Within PET-OMAD, quasi-harmonic to first order, at constant pressure, on a structure that the potential relaxed and DFT didn't, YAl in Pm3̄m, No. 221 is found to have a constant-pressure heat capacity at 300 K from a machine-learning potential of 47.4 J/(mol K). Within a learned potential, quasi-harmonic to first order, at constant pressure, on a structure that the potential relaxed and DFT didn't, Zr₅Pb₃N in P6₃/mcm, No. 193 is found to have a constant-pressure heat capacity at 300 K from a machine-learning potential of 213.3 J/(mol K). Within a learned potential, quasi-harmonic to first order, at constant pressure, on a structure that the potential relaxed and DFT didn't, NASICON-type rubidium zirconium phosphate (RbZr2(PO4)3) is found to have a constant-pressure heat capacity at 300 K from a machine-learning potential of 299 J/(mol K). Within PET-OMAD, quasi-harmonic to first order, at constant pressure (on a structure that the potential relaxed and DFT didn't), LiInS₂ (lithium indium disulfide) in Pmc2₁, No. 26 is found to have a constant-pressure heat capacity at 300 K from a machine-learning potential of 89.2 J/(mol K). In the lab, LiInS2 (orthorhombic wurtzite-type (beta-NaFeO2 type), Pna21) shows a heat capacity of 92.92 J/(mol K) (300 K, calorimetry with Al2O3 reference). Ni₃MnO₄ in C2/m, No. 12 was studied in a learned potential, quasi-harmonic to first order, at constant pressure, on a structure that the potential relaxed and DFT didn't, where its constant-pressure heat capacity at 300 K from a machine-learning potential equals 165.6 J/(mol K). calcite-type aluminium orthoborate (AlBO3) was studied in PET-OMAD, quasi-harmonic to first order, at constant pressure (on a structure that the potential relaxed and DFT didn't), where its constant-pressure heat capacity at 300 K from a machine-learning potential equals 73.5 J/(mol K). Sm₂MoSiO₈ in I4̄m2, No. 119 was studied in a learned potential, quasi-harmonic to first order, at constant pressure, on a structure that the potential relaxed and DFT didn't, where its constant-pressure heat capacity at 300 K from a machine-learning potential equals 221 J/(mol K). La₄Ge₃ in I4̄3d, No. 220 was studied in a learned potential, quasi-harmonic to first order, at constant pressure, on a structure that the potential relaxed and DFT didn't, where its constant-pressure heat capacity at 300 K from a machine-learning potential equals 171.5 J/(mol K). CuZn₃ in Pnma, No. 62 was studied in a learned potential, quasi-harmonic to first order, at constant pressure, on a structure that the potential relaxed and DFT didn't, where its constant-pressure heat capacity at 300 K from a machine-learning potential equals 100.0 J/(mol K). Ca₂PdCu₂Zn₄ in C2/m, No. 12 was studied in PET-OMAD, quasi-harmonic to first order, at constant pressure (on a structure that the potential relaxed and DFT didn't), where its constant-pressure heat capacity at 300 K from a machine-learning potential equals 217.8 J/(mol K). In₂S₃ (diindium trisulfide) in Pbcn, No. 60 was studied in a learned potential, quasi-harmonic to first order, at constant pressure, on a structure that the potential relaxed and DFT didn't, where its constant-pressure heat capacity at 300 K from a machine-learning potential equals 115.5 J/(mol K). When In2S3 (I41/amd) is measured, the heat capacity is 118 J/(mol K) (298.15 K). Within PET-OMAD, quasi-harmonic to first order, at constant pressure (on a structure that the potential relaxed and DFT didn't), ZrP in P63/mmc is found to have a constant-pressure heat capacity at 300 K from a machine-learning potential of 44.6 J/(mol K). Within a learned potential, quasi-harmonic to first order, at constant pressure, on a structure that the potential relaxed and DFT didn't, Zr₅Si₃C in P6₃/mcm, No. 193 is found to have a constant-pressure heat capacity at 300 K from a machine-learning potential of 198.0 J/(mol K). RhIrAs in F4̄3m, No. 216 was studied in a learned potential, quasi-harmonic to first order, at constant pressure, on a structure that the potential relaxed and DFT didn't, where its constant-pressure heat capacity at 300 K from a machine-learning potential equals 70.8 J/(mol K). Within a learned potential, quasi-harmonic to first order, at constant pressure, on a structure that the potential relaxed and DFT didn't, MgIrAl in F-43m is found to have a constant-pressure heat capacity at 300 K from a machine-learning potential of 68.7 J/(mol K). Within PET-OMAD, quasi-harmonic to first order, at constant pressure (on a structure that the potential relaxed and DFT didn't), LiSrP in P63/mmc is found to have a constant-pressure heat capacity at 300 K from a machine-learning potential of 68.1 J/(mol K).